1. ZnIn2GeN4 (space group Pmn21): r2SCAN atomic volume 13 Å^3/atom
2. YMg11Al (space group C2/m): r2SCAN second-order elastic constant C44 41.3 GPa, second-order elastic constant C55 34.2 GPa, second-order elastic constant C66 31.7 GPa, second-order elastic constant C15 -0.2 GPa, second-order elastic constant C25 -3.2 GPa, second-order elastic constant C35 0.4 GPa
3. BaSc2Bi2O (space group P4/mmm): r²SCAN+rVV10 Ba 5d partial density of states at the Fermi level per eV per Ba atom 0.068, Sc 3d partial density of states at the Fermi level per eV per Sc atom 0.21, Bi 6s partial density of states at the Fermi level per eV per Bi atom 0.003, Bi 6p partial density of states at the Fermi level per eV per Bi atom 0.17, O 2p partial density of states at the Fermi level per eV per O atom 0.024
4. LuInTe2 (space group R3m): PBEsol minimum optical phonon frequency ω_min at the Γ point (imaginary modes negative) 52.52 1/cm
5. Ni4InSb (space group C2/m), on the lattice of Ni4AgSb: HSE06 minimum optical phonon frequency ω_min at the Γ point (imaginary modes negative) 45.44 1/cm
6. ZB gallium arsenide, Fe on the Ga site (Fe_Ga), at the chemical potential limit most favorable to the defect: r²SCAN with HSE06 band edges formation energy in the +1 charge state with the Fermi level at the valence band maximum 1.51 eV, formation energy in the 0 charge state with the Fermi level at the valence band maximum 0.91 eV, formation energy in the -1 charge state with the Fermi level at the valence band maximum 1.57 eV, formation energy in the -2 charge state with the Fermi level at the valence band maximum 3.09 eV
7. alpha-VTeO4: r²SCAN+U+rVV10 and HSE06 wavenumber of the most intense infrared band 442 1/cm, highest infrared intensity among the vibrational modes 898 km/mol, combined IR intensity of all vibrational modes 5502 km/mol, frequency of the highest polar LO mode 1003 1/cm
8. SrScBi3 (space group Pbcm): r²SCAN+rVV10 density of states at the Fermi level 0.43 per eV per atom
9. Ag2HgGeS4 (space group I-42m): r²SCAN + SOC (remark: The undoped crystal's own electrons and holes change the coefficient by 10 μV/K or more up to 10¹⁸ per cm³ at 600 K and up to 10¹⁹ at 900 K, and the second set's often at heavier doping and lower temperature too. Those values, of which some even have their sign reversed, hang on the gap, and on giving electrons and holes the same relaxation time. r2SCAN usually makes a gap too narrow. HSE06 gives these bands a gap of 1.22 eV) intrinsic electrical conductivity divided by the relaxation time at room temperature 5.9e-05 ×10¹⁸ per Ω m s, intrinsic electrical conductivity divided by the relaxation time at 600 K 0.034 ×10¹⁸ per Ω m s, intrinsic electrical conductivity divided by the relaxation time at 900 K 0.36 ×10¹⁸ per Ω m s
10. VFeSb (space group F-43m), -1.6% biaxial strain in the (001) plane: PBEsol minimum optical phonon frequency ω_min at the Γ point (imaginary modes negative) 209.6 1/cm
11. Zr3Ir2AuAl3 (space group P-62m): r2SCAN 4d-projected electron count per Zr site in the occupied bands 3.0, occupied Zr 4d band center relative to the Fermi level -2.77 eV, 5d-projected electron count per Ir site in the occupied bands 8.0, occupied Ir 5d band center relative to the Fermi level -3.22 eV, 5d-projected electron count per Au site in the occupied bands 9.5, occupied Au 5d band center relative to the Fermi level -6.31 eV
12. HfAuAl (space group P63/mmc): SevenNet-l3i5 (machine-learned potential) G_VRH 40.62 GPa, isotropic Young's modulus in the Voigt–Reuss–Hill (VRH) scheme 111.6 GPa, second-order elastic constant C11 221.5 GPa, second-order elastic constant C12 146.7 GPa, second-order elastic constant C13 116.5 GPa, second-order elastic constant C33 162.8 GPa
13. BaAu5 (space group P6/mmm): HSE06 computed bandgap 0.0 eV; vs experiment: band gap 0 eV (a metal, no gap)
14. MgSiPAs (space group I212121): PBEsol atomic volume 22 Å^3/atom
15. δ3-molybdenum mononitride: r²SCAN+rVV10 work of adhesion to Mg(0001) (r2SCAN+rVV10) 2.27 J/m2, r2SCAN+rVV10 wetting ratio with Mg(0001) 1.599
16. InCrF3 (space group P-1): r²SCAN+U+rVV10 Cr quadrupolar coupling constant CQ (absolute value) 6.62 MHz, highest ν_NQR(Cr) 3.33 MHz
17. Pnma SrY2O4(001) on P41212 SiO2(001), fit 2: r²SCAN+rVV10 with HSE06 band edges valence-band offset (SrY2O4 minus SiO2) 1.18 eV, conduction-band offset (SrY2O4 minus SiO2) -1.07 eV
18. NaLiCo2Cl6 (space group C2/c): r²SCAN+U+rVV10 formation energy relative to the convex hull 51 meV/atom, density 2.66 g cm⁻³
19. melt-quenched amorphous Ge42Sb21Te37: r²SCAN with HSE06's shift (remark: a learned potential made the glass; this method failed a lab check: Tauc gap, between like materials) computed Tauc optical gap 0.227 eV
20. iron(III) sulfide (Fe2S3) (space group P-31c): PBEsol minimum optical phonon frequency ω_min at the Γ point (imaginary modes negative) -100.6 1/cm
21. Cs2Ag2US4 (space group C2/m): r²SCAN+rVV10 m*h,b 0.99 m_0, valence-band hole effective mass at an angle of 2° to a 8.2 m_0
22. BaZnO2 (space group P3121), -3% uniaxial strain along [1-100]: PET-MAD-S 1.6 (machine-learned potential) (remark: without LO-TO splitting) highest optical phonon frequency at Γ 654 1/cm
23. Hg2InBr (space group Cmcm): r²SCAN+rVV10 density 8.75 g cm⁻³, cohesive energy (E_coh) 1.75 eV atom⁻¹, electronic density of states at the Fermi level N(EF) 0.11 per eV per atom
24. Ni3Zn2P (space group R-3m): r2SCAN R(450 nm) 46 %, R(550 nm) 54 %, R(633 nm) 60 %, R(650 nm) 60 %
25. Sr3AlSb3 (space group Cmce): r²SCAN+rVV10 max. phonon frequency 308 1/cm, highest zone-center longitudinal optical phonon frequency 308 1/cm, average phonon frequency 123 1/cm, Debye temperature from the first moment of the phonon density of states 236 K, widest gap in the phonon density of states 107 1/cm, E_ZPE 22.9 meV/atom
26. Ag7Ga (space group Pmmm): LDA density of states within about 0.2 eV of the Fermi energy 0.291 states/eV per atom
27. Ca4PdAgAu2 (space group R-3m): r2SCAN mean Ca Bader volume 14.0 Å^3, mean Pd Bader volume 31.3 Å^3, mean Ag Bader volume 30.3 Å^3, mean Au Bader volume 34.4 Å^3
28. chalcostibite copper antimony disulfide: SevenNet-0+D3(BJ) (machine-learned potential) atomic volume 20 Å^3/atom; vs experiment: volume 20.70 Å³/atom (diffraction)
29. LaTbNBr3 (space group C2/m): r²SCAN+rVV10 mean La Bader volume 20.9 Å^3, mean Tb Bader volume 16.4 Å^3, mean N Bader volume 17.8 Å^3, mean Br Bader volume 35.9 Å^3
30. In2TeSe4 (space group I4/m): Kwant, on bands from HSE06 with spin-orbit coupling (remark: or more, for an indirect gap, without phonons) tunnelling resistance at zero bias 5 log₁₀ of Ω cm²
31. Ag2InGaO4 (space group P-3m1), (11-20) surface, ending in Ag2InGaO4 over Ag2InGaO4, from the bulk band edges: HSE06 surface ionization energy 5.8 eV
32. ZnIn2Se2Te2 (space group I-4), randomly mixed alloy: r²SCAN+rVV10 avg. NN spacing (Zn–Se) 2.48 Å, avg. NN spacing (Zn–Te) 2.64 Å, avg. NN spacing (In–Se) 2.62 Å, avg. NN spacing (In–Te) 2.79 Å